DFT results

Calculations on NdSeF [P4/nmm] with DFT (r2SCAN) (remark: 4f moments left out) yield a total magnetic moment per atom of 0.0 μ_B/atom.
Calculations on MgB2C2 (110) [Pnnm] (terminated by B over C and B, from the bulk band edges) with DFT (r2SCAN) yield a surface ionization potential of 3.8 eV.
Calculations on CdCu2SiSe2S2 [Fmm2] with DFT (r2SCAN) (remark: signs depend on the cell's orientation) yield a linear EO (Pockels) coefficient r42 of -2.49 pm/V, a linear EO (Pockels) coefficient r23 of -2.14 pm/V, a linear EO (Pockels) coefficient r51 of 1.18 pm/V, a linear EO (Pockels) coefficient r33 of -0.96 pm/V and a linear EO (Pockels) coefficient r13 of 0.78 pm/V.
With DFT (r2SCAN), we obtain for Hf3Ni4Ge2Si2 [Immm] a G of 112 GPa, a modulus of elasticity of 278 GPa, a Poisson's ratio σ of 0.24, a crystal density of 10.3 g/cc, a bulk modulus B of 180 GPa and a Ranganathan–Ostoja-Starzewski anisotropy index of 0.09.
Calculations on a platinum disulfide/molybdenum sulfide selenide heterobilayer with r2SCAN+rVV10 with HSE06 band edges yield an E_c(top layer) - E_c(bottom layer) of 0.0876 eV.
Calculations on LiKCsI3 [Cmcm] with r2SCAN+rVV10 yield a distance to the convex hull of 16 meV per atom, a cohesive energy per atom of 2.88 eV/atom, a crystal density of 3.65 g/cc and a heat of formation with spin-orbit effects included of -1.591 eV/atom.
Calculations on an Al0.625In0.375Sb/Ga0.25In0.75As heterostructure, coherently strained to (001)-oriented GaSb with HSE06 + spin-orbit coupling yield an E_c(second layer) - E_c(first layer) of -1.381 eV, an E_v(first layer) - E_v(second layer) of 0.395 eV, a computed energy gap of the first layer of 1.180 eV and a computed energy gap of the second layer of 0.194 eV.
Calculations on Cu 2p in stannite ZnCu2GeS4 (reference: copper, in space group 225) with DFT (r2SCAN) yield a binding energy with respect to the top of the valence band of 932.43 eV, a core-level shift of -0.27 eV, an initial-state CLS of -1.19 eV and a final-state part of the XPS binding energy shift of 0.92 eV.
With DFT-PBEsol, we obtain for zinc blende BAs a cell volume per atom of 14 Å³/atom. Measurements on it find a volume of 13.63 Å³/atom (diffraction).
Calculations on CdBaSiS4 [Ama2] with DFT-PBEsol yield a G of 17 GPa and a modulus of elasticity of 44 GPa.
With DFT (r2SCAN), we obtain for Ni9TiGe2 [P4/mmm] an avg. Bader charge (Ti) of 1.46 e, an avg. Bader charge (Ni) of -0.21 e and an avg. Bader charge (Ge) of 0.21 e.
Calculations on AlZn2RhSc4 [R-3m] with DFT (r2SCAN) yield a PDOS(E_F) of scandium 3d orbitals per eV per atom of Sc of 0.74, a PDOS(E_F) of rhodium 4d orbitals per eV per atom of Rh of 0.20, a PDOS(E_F) of zinc 3d orbitals per eV per atom of Zn of 0.018 and a PDOS(E_F) of aluminum 3p orbitals per eV per atom of Al of 0.29.
Calculations on Fr2YInBr6 [Fm-3m] with r2SCAN+rVV10 yield a CBM effective mass of 0.80 m_e.
With hybrid DFT (HSE06), we obtain for monoclinic NbTmO4 (remark: 4f levels left out) a computed E_gap of 5.2 eV.
With DFT (r2SCAN), we obtain for Al2CrV6 [P-3m1] an EFG tensor eigenvalue V_zz for Cr of 0.48 ×10²¹ V/m², a η_Q(Cr) of 0.75, a magnitude of C_Q(Cr) of 1.73 MHz, a highest Cr NQR frequency of 0.941 MHz, an EFG tensor eigenvalue V_zz for Al of -1.22 ×10²¹ V/m² and a η_Q(Al) of 0.33.
Calculations on Pb2Cs2AsP [R3m] (1 + 1 superlattice) with hybrid DFT (HSE06) yield a crystal density of 5.882 g/cc, a mean nearest-neighbour (NN) spacing of 3.020 Å, a length of lattice vector a of 4.310 Å, a c of 41.38 Å, an average distance from As to its 3 nearest neighbors of 2.825 Å and an average distance from P to its 3 nearest neighbors of 2.782 Å.
With DFT (r2SCAN), we obtain for In2Cu2Pt2ZrHf [P-4m2] a lightness (L*) of 72, a CIELAB red-green coordinate a* of 3, a colour coordinate b* of 2 and a CIELAB chroma C* of 4.
Calculations on Ti3Se5 [P-1] with hybrid DFT (HSE06) yield a computed E_gap of 0.2 eV.
With DFT (r2SCAN), we obtain for a-Ni7W3 (remark: a learned potential made the glass; some cells are partly ordered) a phonon heat capacity C_v(100 K) in the harmonic approximation of 0.152 J/(g K), a phonon heat capacity C_v(150 K) in the harmonic approximation of 0.198 J/(g K), a phonon heat capacity C_v(200 K) in the harmonic approximation of 0.221 J/(g K), a phonon heat capacity C_v(250 K) in the harmonic approximation of 0.233 J/(g K), a phonon heat capacity C_v(300 K) in the harmonic approximation of 0.241 J/(g K) and a phonon heat capacity C_v(400 K) in the harmonic approximation of 0.248 J/(g K).
With DFT (r2SCAN), we obtain for Cu2TlNaF8 [I422] a splitting between the top valence band and the next same-spin band of 0.00 eV.
Calculations on AlZnCu4 [C2/m] (+1.5% biaxial strain in the (100) plane, other dimensions held) with DFT (r2SCAN) (remark: doubtful: it relaxed to a cell whose proportions differ from the given one's by over 8%) yield a lowest zone-center optical phonon frequency (negative if imaginary) of 104.7 1/cm.
With DFT (r2SCAN), we obtain for Pd5TiSe [P4/mmm] a formation energy from the elements of -0.5 eV/atom.
With PET-MAD-S 1.6+D3(BJ) (machine-learned potential), we obtain for Bi2AsP5S12 [Pm] a cell volume per atom of 22 Å³/atom.
With r2SCAN+rVV10 shifted to the HSE06 gap, we obtain for BiTe2 [C2/m] a refractive index in the long-wavelength limit of 4.56, an electronic part of the relative permittivity (ε_el) of 20.8, a real part of the complex refractive index at 589 nm of 5.07, a zero-frequency electronic birefringence Δn(0) of 0.924, a birefringence value (Δn) at λ = 589 nm of 1.511 and a direct-transition absorption onset at α = 1 × 10⁴ cm⁻¹ of 0.74 eV.
With r2SCAN+rVV10, we obtain for SnMgCu2Te4 [I-4] a copper 3d occupation number per atom of 9.8, a Cu 3d-band center vs. VBM (occupied states) of -2.26 eV, a tin 5s occupation number per atom of 1.4, a Sn 5s-band center vs. VBM (occupied states) of -8.30 eV, a tin 5p occupation number per atom of 2.2 and a tellurium 5s occupation number per atom of 1.8.
Calculations on AlHg2AgS4 (101) [I-42m] (terminated by a half-occupied layer of Ag over S) with DFT (r2SCAN) yield an E_surf of 0.3 J/m².
With DFT (r2SCAN), we obtain for Al2AgSc2 [P4/mbm] an avg. Bader charge (Sc) of 1.43 e, an avg. Bader charge (Ag) of -1.90 e and an avg. Bader charge (Al) of -0.47 e.
Calculations on NaYMg2Cd4Te8 [P-3m1] (bands: hse06, direction: fastest, kelvin: 300, field: 100, length: 50) with ensemble Monte Carlo (on r2SCAN's valleys corrected by HSE06) yield a μ_e along the field (Monte Carlo) of 450 cm2/V·s.
Calculations on GeB2S4 [Cccm] with DFT (r2SCAN) yield an EFG tensor eigenvalue V_zz for Ge of 2.18 ×10²¹ V/m², a η_Q(Ge) of 0.47, a magnitude of C_Q(Ge) of 10.4 MHz, a highest Ge NQR frequency of 1.69 MHz, an EFG tensor eigenvalue V_zz for B of -0.057 ×10²¹ V/m² and a η_Q(B) of 0.83.
With r2SCAN+rVV10 with HSE06 band edges, we obtain for Ni vacancy in O1-NiO2 [P-3m1] (remark: further charges may be stable) an unpaired-electron count n_unp at a net charge of +1 of 5, an unpaired-electron count n_unp at a net charge of 0 of 4, an unpaired-electron count n_unp at a net charge of -1 of 3 and an unpaired-electron count n_unp at a net charge of -2 of 2.
Calculations on CuCeGe [P6_3/mmc] with DFT (r2SCAN) yield a lightness (L*) of 73, a CIELAB red-green coordinate a* of 1, a colour coordinate b* of 8 and a CIELAB chroma C* of 8.
Calculations on Zn2SrK2S4 [C2/m] with DFT (r2SCAN) yield a cell volume per atom of 26 Å³/atom.